First-principles data

1. rhombohedral silver orthoborate (Ag₃BO₃) (space group R3̄c), N at the O position (N(O)): HSE06 (+/0) defect level below the bottom of the conduction band 2.19 eV, (0/-) defect level above the top of the valence band 1.42 eV, (0/-) defect level below the bottom of the conduction band 0.79 eV
2. tetragonal Ga₂BeTe₄ (space group I4̄), +2% (001) biaxial strain: LDA calculated lowest direct bandgap 0.974 eV
3. hexagonal Sn₃IrRu₂Mg₃ (space group P6̄2m): r2SCAN absolute value of the nuclear quadrupole coupling constant of ruthenium 48.5 MHz, highest-frequency Ru NQR line 14.6 MHz, EFG tensor eigenvalue V_zz for Sn 12.0 ×10²¹ V/m², η of the EFG at Sn 0.14
4. tetragonal Al₄PtNi₃ (space group P4/mmm): r2SCAN heat of formation -0.75 eV per atom
5. monoclinic TaLaBa₂O₆ (space group P2₁/c), conduction electrons: HSE06 + SOC max. power factor/τ (T = 300 K) 14 ×10¹⁰ W/(m K² s), max. power factor/τ (T = 600 K) 45 ×10¹⁰ W/(m K² s), max. power factor/τ (T = 900 K) 76 ×10¹⁰ W/(m K² s)
6. CaNi4As2 (space group P42/mnm): r2SCAN EFG tensor eigenvalue V_zz for Ca -1.35 ×10²¹ V/m², η of the EFG at Ca 0.02, absolute value of the nuclear quadrupole coupling constant of calcium 1.33 MHz, highest-frequency Ca NQR line 0.286 MHz, EFG tensor eigenvalue V_zz for Ni -1.65 ×10²¹ V/m², η of the EFG at Ni 0.65
7. orthorhombic CdSrGe (space group Pnma): r2SCAN volume 25.6 Å3/atom
8. rock-salt lithium chloride (space group Fm3̄m): r²SCAN0 calculated direct gap E_g^dir 9.11 eV, ρ 2.13 g/cc, E_hull (compound itself excluded from the hull) -2072 meV/atom [experimental value: band gap 9.4 eV, density 2.07 g/cm³ (cubic, 298 K)]
9. monoclinic Na₂SiN₂ (space group C2/m), at the lattice parameters of Na₂CN₂: r2SCAN static relative permittivity 58.0
10. rhombohedral MgTl₂Li₂F₆ (space group R3̄m): r²SCAN shifted to the HSE06 gap energy at which direct absorption first reaches 1 per micrometre 5.59 eV, calculated E_onset − E_g 0.00 eV, energy at which direct absorption first reaches 10 per micrometre 5.66 eV, coefficient of direct absorption for 589 nm light 0.00 per μm, theoretical maximum power conversion efficiency of a 0.5 μm thick solar cell from direct absorption 0.0 %
11. tetragonal TiYGe (space group I4/mmm), (001) face, terminated by Y over Ge: r2SCAN magnetic moment within the atomic spheres of the uppermost Ti atoms 0.96 μB
12. BaCaGaGeN (space group P21/m): r2SCAN ratio of bulk to shear moduli (K/G) 1.38, longitudinal sound velocity 4.31 km s⁻¹, transverse elastic wave velocity v_t 2.61 km s⁻¹, Debye-averaged speed of sound 2.89 km s⁻¹, θ_D 301 K, κ_L,min 0.65 W m⁻¹ K⁻¹